Task: estimate the DFT-PBEsol result for Nb$_3$IrNi$_2$ (P4/mmm).
Answer: volume 14.5 Å^3/atom

Task: estimate the DFT-PBEsol result for Cd3Zn3Se5Te (P3m1).
Answer: volume 26.0 Å^3/atom

Task: estimate the PET-OMat-S+D3(BJ) (machine-learned potential) result for C$_4$H$_6$O$_2$ (P2$_1$/c) (at 3 GPa).
Answer: volume 7.4 Å^3/atom
When C4H6O2 (P21/c) at ambient pressure is measured, the volume is 8.96 Å³/atom (180 K, diffraction).

Task: estimate the DFT-r2SCAN result for thortveitite-type Cu$_2$As$_2$O$_7$.
Answer: volume 12.3 Å^3/atom
When Cu2As2O7 (C2/c) is measured, the volume is 12.40 Å³/atom (293 K, diffraction).